{"compound": "triclinic Cu2HPSe4", "space_group": "No. 1", "method": "SevenNet-0 (machine-learned potential)", "bulk modulus B [GPa]": 30}
{"compound": "cubic CuLaO3", "method": "r2SCAN", "bulk modulus B [GPa]": 194}
{"compound": "triclinic Ga3MnO6", "space_group": "No. 1", "method": "r2SCAN+U", "bulk modulus B [GPa]": 213}
{"compound": "trigonal Ho2In3Zn", "space_group": "No. 156", "method": "r2SCAN", "bulk modulus B [GPa]": 69}
{"compound": "Hf2SnS4Se2", "space_group": "Cm", "method": "PET-OMAD-S+D3(BJ) (machine-learned potential)", "bulk modulus B [GPa]": 42}
{"compound": "trigonal C2N4Ta3W3", "space_group": "No. 156", "method": "PBEsol", "bulk modulus B [GPa]": 383}
{"compound": "cubic Ba2CaO6Se", "space_group": "No. 225", "method": "r2SCAN", "bulk modulus B [GPa]": 123}
{"compound": "orthorhombic Fe3Ge3HfRu3Ti2", "space_group": "No. 44", "method": "SevenNet-0 (machine-learned potential)", "bulk modulus B [GPa]": 179}
{"compound": "trigonal Hf3SSe5", "space_group": "No. 157", "method": "vdW-DF2", "bulk modulus B [GPa]": 29}
{"compound": "CsMnF4", "space_group": "P4/n", "method": "r2SCAN+U", "bulk modulus B [GPa]": 41, "expt.": "bulk modulus = 25 GPa (powder, 295 K, energy-dispersive X-ray diffraction under pressure)"}
{"compound": "orthorhombic barium zinc fluoride", "space_group": "No. 36", "method": "vdW-DF2, Reuss's bound, as under hydrostatic pressure", "bulk modulus B [GPa]": 52}
{"compound": "monoclinic As4Ba2In2Mg", "space_group": "No. 12", "method": "r2SCAN+rVV10", "bulk modulus B [GPa]": 46}
{"compound": "monoclinic MnO8P2Zn2", "space_group": "No. 14", "method": "r2SCAN+U", "bulk modulus B [GPa]": 79}
{"compound": "trigonal N2SZr2", "space_group": "No. 164", "method": "PBEsol", "bulk modulus B [GPa]": 170}
{"compound": "2H-SnS2", "space_group": "P-3m1", "method": "optB86b-vdW, Reuss's bound, as under hydrostatic pressure", "bulk modulus B [GPa]": 25, "expt.": "bulk modulus = 29 GPa (berndtite, single crystal, isothermal, linear P-V fit to 5 GPa, static compression)"}
{"compound": "monoclinic AgGaMg4", "space_group": "No. 12", "method": "r2SCAN", "bulk modulus B [GPa]": 51}
{"compound": "orthorhombic ordered Ga0.5Al0.5P", "space_group": "No. 25", "method": "PET-OMAD-S (machine-learned potential)", "bulk modulus B [GPa]": 80}
{"compound": "tetragonal CdIn5La", "space_group": "No. 123", "method": "HSE06", "bulk modulus B [GPa]": 47}
{"compound": "monoclinic La2Se4SrY", "space_group": "No. 10", "method": "r2SCAN+rVV10", "bulk modulus B [GPa]": 70}
{"compound": "rhombohedral B6Ba2MgO12", "space_group": "No. 148", "method": "r2SCAN", "bulk modulus B [GPa]": 68}
{"compound": "monoclinic Ge2SSe2Sn2Te", "space_group": "No. 6", "method": "rev-vdW-DF2", "bulk modulus B [GPa]": 26}
{"compound": "tetragonal Al4Ir5Zn", "space_group": "No. 123", "method": "PBEsol", "bulk modulus B [GPa]": 245}
{"compound": "hexagonal niobium diboride", "method": "r2SCAN", "bulk modulus B [GPa]": 296}
{"compound": "Zr2PtPdSi2", "space_group": "P-6m2", "method": "r2SCAN", "remark": "doubtful: it relaxed to a cell whose proportions differ from the given one's by over 8%", "bulk modulus B [GPa]": 156}